Simulation summary

Ca<sub>3</sub>SrO<sub>4</sub> (Pm-3m, cubic) by r2SCAN → electronic permittivity 3.53, ionic permittivity 14.7, refractive index 1.88, birefringence 0.000, reflectance below the gap 0.093, electronic polarisability 12.9 Å³ per formula unit
Li2Mg2Hf3N6 (P3m1) by r2SCAN → density 7.56 g/cm³, energy above competing phases 103 meV/atom, cohesive energy 5.66 eV/atom
Cu3Sb0.625As0.375S4 (I-42m), random alloy by HSE06 → computed least direct gap 0.57 eV, computed gap bowing 0.08 eV
Cr<sub>3</sub>Ti<sub>2</sub>Si (P6<sub>3</sub>/mmc, hexagonal) by r2SCAN → resistivity times mean free path along worst axis 11.3 ×10⁻¹⁶ Ω m²
AlAgCo (I4mm, tetragonal) by PBEsol → elastic constant C13 126.2 GPa, elastic constant C33 174.0 GPa, elastic constant C44 87.32 GPa, Poisson's ratio (Hill average) 0.310, longitudinal speed of sound in a polycrystal 5.409 km/s, transverse speed of sound in a polycrystal 2.835 km/s
RbKTe5 (Cm) by r2SCAN → formation energy -0.6 eV/atom
Pd<sub>3</sub>Te<sub>4</sub> (C2/m, monoclinic) by r2SCAN+rVV10 → density 8.47 g/cm³, energy above competing phases 12 meV/atom, cohesive energy 3.69 eV/atom, states at Fermi level 0.43 per eV per atom
orthorhombic FrCs3I4 (Cmmm) by N12 → computed band gap 3.8 eV
Ru<sub>4</sub>VZr<sub>3</sub> (Im-3m, cubic) by HSE06 → volume 16 Å³/atom
MgCdGe2P4 (I-4) by r2SCAN → elastic constant (C16) -0.9 GPa
C<sub>12</sub>H<sub>8</sub>F<sub>3</sub>N<sub>3</sub>O (P-1, triclinic) by r2SCAN+rVV10 → field gradient Vzz (O) -15.6 ×10²¹ V/m², field gradient's asymmetry (O) 0.17, quadrupole coupling size (O) 9.65 MHz, highest NQR line (O) 2.88 MHz
Ti4Pt2Zn5 (P2/m) by r2SCAN → states at Fermi level with spin-orbit coupling 0.51 per eV per atom, cohesive energy with spin-orbit coupling 3.75 eV/atom
CoBa<sub>2</sub>SbO<sub>6</sub> (I4/mmm, tetragonal) by r2SCAN → Curie Weiss temperature -287 K
MoCdTeO<sub>6</sub> (P-42<sub>1</sub>m, tetragonal) by r2SCAN+rVV10 → elastic constant (C11) 124 GPa, elastic constant (C12) 88.6 GPa, elastic constant (C13) 31.4 GPa, elastic constant (C33) 90.1 GPa, elastic constant (C44) 19.0 GPa, elastic constant (C66) 44.6 GPa
C<sub>6</sub>H<sub>8</sub>MnN<sub>10</sub>O<sub>2</sub> (Aea2, orthorhombic) by r2SCAN+rVV10 → distance to the next valence band of its spin 0.14 eV
C14 Mn<sub>2</sub>Ta by r2SCAN (remark: metallic, and in good metals electrons carry most of the heat) → bulk over shear modulus 1.03, longitudinal sound speed 4.91 km/s, transverse sound speed 3.19 km/s, mean sound speed 3.50 km/s, Debye temperature 430 K, minimum lattice thermal conductivity 1.1 W/(m K) [experimental value: Debye temperature 370 K (polycrystal, calorimetric, low-temperature)]
wurtzite InAs, In<sub>i</sub> by DD-RSH-CAM (remark: further charges may be stable) → transition level above valence band (+2/+1) 0.02 eV, transition level below conduction band (+2/+1) 0.54 eV, transition level above valence band (+1/0) 0.56 eV, transition level below conduction band (+1/0) 0.00 eV
argyrodite Ag<sub>8</sub>SiSe<sub>6</sub> (Pmn2<sub>1</sub>, orthorhombic) by r2SCAN → formation energy -0.2 eV/atom
Fe<sub>3</sub>ScSi<sub>2</sub>(11-21) (P6/mmm, hexagonal) by r2SCAN → work function 4.1 eV
anti-K2NiF4-type K<sub>4</sub>OBr<sub>2</sub> by r2SCAN+rVV10 → percent change of axes for 1 percent of volume (a) 0.34, percent change of axes for 1 percent of volume (c) 0.31
SnNiSb (R-3m, rhombohedral) by PBEsol → lowest optical phonon at the zone centre (negative if imaginary) 75.27 cm⁻¹, resistivity from phonons at 300 K (in the basal plane) 19.16 μΩ cm, resistivity from phonons at 300 K (along c) 15.28 μΩ cm, electron-phonon coupling constant λ 0.451, electrons' mean free path at 300 K 7.046 nm
InAg<sub>3</sub>Sr (Cm, monoclinic) by r2SCAN → nearest neighbours (Ag–Ag) 2.77 Å, nearest neighbours (Ag–In) 2.77 Å, nearest neighbours (Sr–Ag) 3.25 Å
zircon (ZrSiO<sub>4</sub>), N<sub>O</sub> by r2SCAN (remark: N_O(+5) can rearrange into a lower defect; N_O(+5) may not be converged; the host may rearrange around N_O(+4); the host may rearrange around N_O(+5)) → transition level above valence band (+5/+4) -0.11 eV
C9H24Al2N2 (P2/c) by r2SCAN+rVV10 → electrons per atom (filled shells, N 2p) 3.2, band centre from the valence band top (filled shells, N 2p) -4.52 eV, electrons per atom (filled shells, H 1s) 0.8, band centre from the valence band top (filled shells, H 1s) -5.13 eV, electrons per atom (filled shells, Al 3p) 1.2, band centre from the valence band top (filled shells, Al 3p) -2.44 eV
Sb(SeO3)F (P21/m), holes by HSE06 + SOC → Seebeck coefficient at 600 K (doping 1e+18 per cm³) 746 μV/K, Seebeck coefficient at 600 K (doping 1e+19 per cm³) 548 μV/K, Seebeck coefficient at 600 K (doping 1e+20 per cm³) 352 μV/K, Seebeck coefficient at 600 K (doping 1e+21 per cm³) 173 μV/K
Pd<sub>2</sub>RhYB (P4/mmm, tetragonal) by r2SCAN → mean Bader charge (Y) 1.83 e, mean Bader charge (Rh) -0.66 e, mean Bader charge (Pd) -0.57 e, mean Bader charge (B) -0.03 e
NpSi<sub>2</sub> (C2/c, monoclinic), +3.6% [010] uniaxial strain by r2SCAN → computed band gap 0.0 eV
Ba<sub>3</sub>P<sub>2</sub>Se<sub>4</sub>O<sub>4</sub> (P-1, triclinic), holes by HSE06 + SOC → Seebeck coefficient at 300 K (doping 1e+18 per cm³) 512 μV/K, Seebeck coefficient at 300 K (doping 1e+19 per cm³) 314 μV/K, Seebeck coefficient at 300 K (doping 1e+20 per cm³) 120 μV/K, Seebeck coefficient at 300 K (doping 1e+21 per cm³) 26 μV/K
Ni<sub>2</sub>LaSr (Amm2, orthorhombic) by r2SCAN → quadrupole coupling size (La) 44.8 MHz, highest NQR line (La) 9.38 MHz
NbBa<sub>2</sub>N<sub>3</sub> (C2/c, monoclinic), holes by r2SCAN + SOC → highest power factor over relaxation time (600 K) 12 ×10¹⁰ W/(m K² s)
Ag<sub>2</sub>SrTe<sub>2</sub> (C2/c, monoclinic) by r2SCAN-L → electron effective mass 0.23 m_e
eta-Fe<sub>5</sub>Si<sub>3</sub>, isolated Cu impurity by r2SCAN (remark: it replaces Fe; with a chemical potential of -0.16 eV for the replaced atom) → heat of solution from its element 0.14 eV